Within PBEsol, tetragonal AlGa2Sb3 in I-4m2 is found to have a calculated lowest direct band-gap energy E_dir of 0.360 eV.

rhombohedral GeTiO3 in R-3 was studied in MS2, where its calculated lowest direct band-gap energy E_dir equals 1.682 eV.

a (010)-oriented orthorhombic ordered Sn0.5Ge0.5N surface in Ima2 (film thickness 7.8 Å) was studied in PBEsol, where its calculated lowest direct band-gap energy E_dir equals 1.847 eV.

In the lab, unstrained PtS (P42/mmc) shows a band gap of 1.4 eV (powder, diffuse reflectance). tetragonal PtS (+1% uniaxial deformation along [001], cell otherwise fixed) was studied in optB88-vdW, where its calculated lowest direct band-gap energy E_dir equals 0.196 eV.

When BaSrTi2O6 (alloy, Pm-3m) is measured, the smallest direct gap is 3.96 eV (film, optical transmittance). Within HSE06, BaSrTi2O6 in P4mm is found to have a calculated lowest direct band-gap energy E_dir of 3.856 eV.

In the lab, SnO2 (rutile, P42/mnm) at ambient pressure shows a band gap of 3.5 eV. rutile SnO2 in P42/mnm (at 3 GPa) was studied in PBE+SOC, where its calculated lowest direct band-gap energy E_dir equals 1.106 eV.

tetragonal SiSe2 in I-42d was studied in PBEsol, where its calculated lowest direct band-gap energy E_dir equals 2.334 eV.

Experiment gives unstrained ZnO (zinc blende, F-43m) a band gap of 3.27 eV. B3 ZnO ([111] axis strained uniaxially by -4.5%) was studied in PBE0, where its calculated lowest direct band-gap energy E_dir equals 3.054 eV.

Measurements on BaF2 (Fm-3m) find a smallest direct gap of 11.0 eV (fluorite, single crystal, Γ15-Γ1 interband transition, above exciton peak, reflection spectra). Within WC, cubic BaF2 in Fm-3m is found to have a calculated lowest direct band-gap energy E_dir of 7.049 eV.

Within PBE0@PBE, rhombohedral CaMgO2 in R-3m is found to have a calculated lowest direct band-gap energy E_dir of 6.888 eV.

orthorhombic ordered MnSe0.75Te0.25 in Pmm2 was studied in r2SCANh, where its calculated lowest direct band-gap energy E_dir equals 1.691 eV and its largest single-site spin moment (m_max) equals 4.385 μB.

Measurements on unstrained ZnSe0.5Te0.5 (alloy, F-43m) find a band gap of 2.3 eV. Zn2SeTe in P-4m2 (+1% uniaxial strain along [001]) was studied in r2SCAN+rVV10, where its calculated lowest direct band-gap energy E_dir equals 1.457 eV.